DFT results

## CrAg2Au8 (P-1, #2)
r²SCAN results
DOS at the Fermi level (SOC included): 0.30 per eV per atom

## Ge4SeTe3 (Pm, #6), ε_[100] = -0.8%, uniaxial
rev-vdW-DF2 results
average volume per atom: 26.6 Å3/atom

## SrCuSbOSe2 (P2_1/m, #11), vanadium substituting for copper
r2SCAN with HSE06 band edges results
remark: further charges may be stable
0–0 transition energy for hole capture starting from charge state +1: 1.13 eV
Franck-Condon shift dFC for capture of a hole by a center of charge +1: 0.46 eV
average phonon energy ⟨ħω⟩ for hole trapping at a defect of charge +1: 21 meV
lower-bound Huang-Rhys factor for capture of a hole by the defect with charge +1: 22.0
crossing-point barrier for nonradiative multiphonon hole capture by the center in charge state +1: 0.24 eV
vertical emission energy for radiative hole capture by the +1 state: 0.67 eV

## La3CrAlS7 (P6_3, #173), selenium substituting for sulfur (Se(S)) (site 1 of 3), 1-in-14 replacement
N12 results
remark: doubtful: it includes the strain energy of another functional's geometry
ΔE_sub: 0.53 eV

## TaSeBr (C2/m, #12)
r2SCAN+rVV10 results
bare plasma frequency ωpl: 1.68 eV
Fermi velocity vF (rms): 2.89 ×10⁵ m/s
electrical resistivity times electron MFP: 54.3 ×10⁻¹⁶ Ω m²
minimum unscreened plasma frequency: 0.96 eV
largest principal value of ωp: 2.42 eV
electrical resistivity times electron mean free path (ρ·λ) for transport along the best axis: 29.5 ×10⁻¹⁶ Ω m²

## CdZnO2 (Pna2_1, #33), lithium substituting for zinc (Li(Zn)), at the chemical potential limit most favorable to the defect
r2SCAN with HSE06 band edges results
remark: further charges may be stable
ΔEf(q = +1) with the Fermi energy at the VBM: 1.73 eV
ΔEf(q = -1) with the Fermi energy at the VBM: 2.13 eV

## stibioclaudetite (SbAsO3) (P21/c), Sb on As's site
r2SCAN+rVV10 with HSE06 band edges results
number of singly occupied orbitals in the 0 charge state: 0.00
number of singly occupied orbitals in the -2 charge state: 0.00
number of singly occupied orbitals in the -3 charge state: 1

## silica (SiO2) (P2_1, #4)
SCAN+rVV10 results
average volume per atom: 14.4 Å3/atom
observed: SiO2 (P3221): volume 13.03 Å³/atom (diffraction)

## Al5Se8 (R-3m, #166)
r2SCAN+rVV10 results
average volume per atom: 20.9 Å3/atom

## Nb3MoWAl (Cm)
HSE12s results
average volume per atom: 16.7 Å3/atom

## 2H-silver aluminate
AFQMC on the volume (with the RPA's size correction) results
bulk modulus from auxiliary-field quantum Monte Carlo: 167.3 GPa
V_AFQMC: 11.12 Å3/atom
AFQMC volume correction: 1.0 %
observed: volume 11.09 Å³/atom (diffraction)

## HfTiNbGe (P4mm, #99), in the unit cell of HfTiNbSn
HSE06 results
lowest ω_opt(Γ) (< 0 if imaginary): 105.8 cm-1